First-principles data

| crystal | space group | case | experiment | method | result |
|---|---|---|---|---|---|
| Cd3ZnTe4 | P-43m, cubic | - | - | HSE06 hybrid DFT | computed energy band gap 1.76 eV |
| MgGeO3 ilmenite | - | - | MgGeO3 (Pbca): optical gap = 5.68 eV (polycrystal, 295 K, diffuse reflectance) | SCAN | computed energy band gap 4.56 eV |
| NaSbN2 | R-3m | - | - | DFT-LDA | computed energy band gap 1.49 eV |
| ZrHf2C3 | P-3m1 | on the lattice of ZrTa2C3 | - | DFT (PBEsol) | electronic DOS in a window of about ±0.2 eV centered on the Fermi energy 0.138 states/eV per atom |